{"compound": "VFe2Al", "space_group": "Fm-3m", "method": "PET-OMAD-S (machine-learned potential)", "softest optical mode frequency at q = 0 (negative if unstable) [cm⁻¹]": 243.3, "mean linear expansion coefficient α at room temperature [10⁻⁶/K]": 7.876, "mode-averaged Grüneisen parameter at room temperature": 1.659, "constant-pressure heat capacity at room temperature [J/(mol K)]": 86.64, "entropy (298.15 K) [J/(mol K)]": 83.08}
{"compound": "CoLiAs", "space_group": "Pnma, orthorhombic", "system": "element: Li", "method": "a learned potential, harmonic, on a structure that the potential relaxed and DFT didn't", "upper-to-lower edge frequency ratio of the lowest phonon band gap (machine-learning potential, 1 if no gap)": 1, "EZP (ML potential) [meV/atom]": 44.8, "vibrational entropy at 298 K from a machine-learning potential [J/(mol K)]": 75.3, "average vibrational frequency of Li from a machine-learning potential [cm⁻¹]": 322, "√⟨u²⟩ per Cartesian direction for Li at T = 298 K (machine-learned force field) [Å]": 0.121}
{"compound": "Au3KS2", "space_group": "R-3m, rhombohedral", "system": "temperature: 300", "method": "self-consistent phonons (a learned potential corrected by PBEsol, on DFT's structure as the potential relaxed it when warm)", "phonon entropy Sph (300 K, SCPH, PBEsol-corrected machine-learning force field) [J/(mol K)]": 270.0, "dynamical stabilization temperature (SCPH, PBEsol-corrected potential) [K]": 0.0}
{"compound": "chalcopyrite GaCuS2", "measured": "linear thermal expansion coefficient 8.83 10⁻⁶/K (295 K, quoted from Yamamoto et al. 1979), heat capacity 89.2 J/(mol K) (single crystal)", "method": "PBEsol", "softest optical mode frequency at q = 0 (negative if unstable) [cm⁻¹]": 84.50, "mean linear expansion coefficient α at room temperature [10⁻⁶/K]": 7.452, "mode-averaged Grüneisen parameter at room temperature": 0.966, "constant-pressure heat capacity at room temperature [J/(mol K)]": 90.12, "entropy (298.15 K) [J/(mol K)]": 117.52}
{"compound": "L12 In3Sc", "method": "PBEsol", "softest optical mode frequency at q = 0 (negative if unstable) [cm⁻¹]": 90.17, "mean linear expansion coefficient α at room temperature [10⁻⁶/K]": 19.09, "mode-averaged Grüneisen parameter at room temperature": 2.030, "constant-pressure heat capacity at room temperature [J/(mol K)]": 101.72, "entropy (298.15 K) [J/(mol K)]": 170.08}
{"compound": "Ca2As", "space_group": "I4/mmm", "method": "PET-OMAD-S (machine-learned potential)", "softest optical mode frequency at q = 0 (negative if unstable) [cm⁻¹]": 90.59, "mean linear expansion coefficient α at room temperature [10⁻⁶/K]": 22.37, "linear thermal expansivity normal to the c-axis at room temperature [10⁻⁶/K]": 29.66, "c-axis coefficient of thermal expansion (CTE) at room temperature [10⁻⁶/K]": 7.779, "mode-averaged Grüneisen parameter at room temperature": 1.803, "constant-pressure heat capacity at room temperature [J/(mol K)]": 74.34}
{"compound": "TaZr2C2N", "space_group": "P-3m1, trigonal", "method": "PET-OMAD-S (machine-learned potential)", "softest optical mode frequency at q = 0 (negative if unstable) [cm⁻¹]": 142.3, "mean linear expansion coefficient α at room temperature [10⁻⁶/K]": 5.556, "linear thermal expansivity normal to the c-axis at room temperature [10⁻⁶/K]": 6.120, "c-axis coefficient of thermal expansion (CTE) at room temperature [10⁻⁶/K]": 4.428, "mode-averaged Grüneisen parameter at room temperature": 1.590, "constant-pressure heat capacity at room temperature [J/(mol K)]": 113.28}
{"compound": "Ni6Co6LuB6", "space_group": "R-3m, rhombohedral", "method": "a learned potential, quasi-harmonic to first order, at constant pressure, on a structure that the potential relaxed and DFT didn't", "constant-pressure heat capacity at room temperature from a machine-learning potential [J/(mol K)]": 390}
{"compound": "HfSiS", "space_group": "P4/nmm, tetragonal", "method": "PBEsol", "softest optical mode frequency at q = 0 (negative if unstable) [cm⁻¹]": 104.0, "mean linear expansion coefficient α at room temperature [10⁻⁶/K]": 7.699, "linear thermal expansivity normal to the c-axis at room temperature [10⁻⁶/K]": 7.382, "c-axis coefficient of thermal expansion (CTE) at room temperature [10⁻⁶/K]": 8.333, "mode-averaged Grüneisen parameter at room temperature": 1.534, "constant-pressure heat capacity at room temperature [J/(mol K)]": 66.24}
{"compound": "cubic MoSrO3", "system": "double counting: following, kelvin: 600", "measured": "MoSrO3 (Imma): Sommerfeld coefficient 7.9 mJ/(mol K²) (roughly, from the heat capacity, on single crystals)", "method": "PBEsol+DMFT at 600 K", "magnetic-ion character at the poorer band edge in DMFT, set to 0 if gapless or if a wide band determines the gap [%]": 0.0, "electronic heat capacity coefficient by DMFT [mJ/(mol K²)]": 8.0}
{"compound": "CaGeO3", "space_group": "R-3c", "measured": "CaGeO3 (triclinic, P-1): standard entropy 87.4 J/(mol K) (298 K)", "method": "PBEsol, harmonic", "PBEsol first phonon gap edge ratio (upper/lower, 1 if gapless)": 1.08, "harmonic ZPVE at the GGA-PBEsol level [meV/atom]": 64.2, "S_vib (298 K, PBEsol) [J/(mol K)]": 97.0}
{"compound": "CrLaLi3N3", "space_group": "R-3, rhombohedral", "method": "PET-OMat, harmonic, on a structure that the potential relaxed and DFT didn't", "upper-to-lower edge frequency ratio of the lowest phonon band gap (machine-learning potential, 1 if no gap)": 1.06, "EZP (ML potential) [meV/atom]": 68.1, "vibrational entropy at 298 K from a machine-learning potential [J/(mol K)]": 144.0}